Simulation summary

## Cr1 Ir1 Ni2 in P4/mmm
DFT (r2SCAN) results
ΔE_hull: 51 meV per atom
crystal binding energy relative to isolated atoms: 5.05 eV/atom
density of states at the Fermi level: 1.00 per eV per atom
Sommerfeld constant without mass enhancement: 9.40 mJ/(mol K²)
mass density: 12.53 g/cm^3
DFT+SOC formation energy: -0.077 eV/atom

## manganese aluminate spinel (MnAl2O4), element: Al
harmonic phonons (r²SCAN+U, with PBEsol+U's Born charges) results
ratio of upper to lower edge of the lowest phonon band gap (r2SCAN+U, 1 if no gap): 1
phonon zero-point energy E_ZP from r2SCAN with a Hubbard U correction: 81.6 meV per atom
S_vib (298 K, r2SCAN+U): 93.8 J/(mol K)
harmonic lattice specific heat at T = 298 K at the r²SCAN+U level: 120.4 J/(mol K)
phonon band centre of Al (r2SCAN with a Hubbard U correction): 415 cm⁻¹
average Al force constant from r2SCAN with a Hubbard U correction: 309 N/m
measured: standard entropy 118.7 J/(mol K) (298.15 K, relaxation calorimetry), heat capacity 30.2 cal/(mol K) (spinel, 298 K)

## B2 Pt13 in P-1
DFT (r2SCAN) results
ΔE_hull: 24 meV per atom
crystal binding energy relative to isolated atoms: 5.85 eV/atom
density of states at the Fermi level: 0.57 per eV per atom
Sommerfeld constant without mass enhancement: 20.2 mJ/(mol K²)
mass density: 18.62 g/cm^3
DFT+SOC formation energy: -0.075 eV/atom

## Ca2 Se3 Sr1 in P-3m1
PET-OMAD-S (machine-learned potential) results
entropy at 298.15 K: 224.16 J/(mol K)

## Cr1 O6 Pt1 Sb1 in P42nm
r²SCAN+U results
C_V,m at 50 K: 14.4 J/(mol K)
C_V,m at 100 K: 54.9 J/(mol K)
C_V,m at 200 K: 118.8 J/(mol K)
C_V,m at 298 K: 157.5 J/(mol K)
C_V,m at 600 K: 202.5 J/(mol K)
C_V,m at 1000 K: 216.0 J/(mol K)

## cubic ruthenium ditelluride (RuTe2), at 1 gigapascals
DFT (r2SCAN) results
lowest Γ-point phonon frequency excluding acoustic modes (imaginary reported as negative): 105.5 cm⁻¹
mean coefficient of linear thermal expansion at T = 300 K: 7.221 ppm/°C
overall Grueneisen parameter (T = 300 K): 1.533
Cp (300 K): 71.49 J/(mol K)
entropy at 298.15 K: 96.87 J/(mol K)
measured: RuTe2 (Pa-3) at ambient pressure: heat capacity 72.42 J/(mol K) (powder, 298.15 K, adiabatic calorimetry), standard entropy 94.95 J/(mol K) (powder, 298.15 K, adiabatic calorimetry)

## Mg1 Rh5 Ti4 in P4/mmm
DFT (r2SCAN) results
ΔE_hull: 21 meV per atom
crystal binding energy relative to isolated atoms: 5.57 eV/atom
density of states at the Fermi level: 0.86 per eV per atom
Sommerfeld constant without mass enhancement: 20.2 mJ/(mol K²)
mass density: 8.20 g/cm^3

## LiCl·H2O in Cmcm
DFT (r2SCAN) results
C_V,m at 50 K: 16.5 J/(mol K)
C_V,m at 100 K: 41.5 J/(mol K)
C_V,m at 200 K: 67.0 J/(mol K)
C_V,m at 298 K: 80.5 J/(mol K)
C_V,m at 600 K: 96.5 J/(mol K)
C_V,m at 1000 K: 105.5 J/(mol K)
measured: LiCl(H2O) (phase not stated): heat capacity 23.6 cal/(mol K) (279 to 360 K)

## Al1 Cu2 Ni5 in I4/mmm
DFT (r2SCAN) results
ΔE_hull: 33 meV per atom
crystal binding energy relative to isolated atoms: 4.51 eV/atom
density of states at the Fermi level: 0.56 per eV per atom
Sommerfeld constant without mass enhancement: 10.48 mJ/(mol K²)
mass density: 8.49 g/cm^3

## Al4 Ca3 Sn2 in P-62m
DFT (r2SCAN) results
ΔE_hull: 17 meV per atom
crystal binding energy relative to isolated atoms: 3.46 eV/atom
density of states at the Fermi level: 0.33 per eV per atom
Sommerfeld constant without mass enhancement: 6.93 mJ/(mol K²)
mass density: 3.61 g/cm^3
DFT+SOC formation energy: -0.441 eV/atom

## RuIr in P4/mmm
DFT-PBEsol results
entropy at 298.15 K: 64.12 J/(mol K)

## B6 Ni21 Si2 in Fm-3m
DFT (r2SCAN) results
ΔE_hull: 12 meV per atom
crystal binding energy relative to isolated atoms: 5.27 eV/atom
density of states at the Fermi level: 0.54 per eV per atom
Sommerfeld constant without mass enhancement: 36.8 mJ/(mol K²)
mass density: 8.19 g/cm^3

## Hf2NbAl in Cmcm, -3% uniaxial strain along [001]
PBEsol+DMFT results
γ: 6.268 mJ/(mol K²)

## a-Sn–Ga–Mg–O (23.1 at.% Sn, 9.7 at.% Ga, 3.2 at.% Mg and 64 at.% O)
r²SCAN+rVV10 results
remark: a learned potential made the glass
phonon entropy S_ph (T = 300 K): 2.31 k_B per atom
zero-point vibrational energy: 69.8 meV per atom

## B2 Pt1 Rh1 in I-4m2, at 4.5 gigapascals
PBEsol+DMFT results
γ: 5.368 mJ/(mol K²)

## a-GeTeSeS (atomic ratio Ge:Te:Se:S = 32:50:13:5)
r²SCAN+rVV10 results
remark: a learned potential made the glass
phonon entropy S_ph (T = 300 K): 5.36 k_B per atom
zero-point vibrational energy: 23.3 meV per atom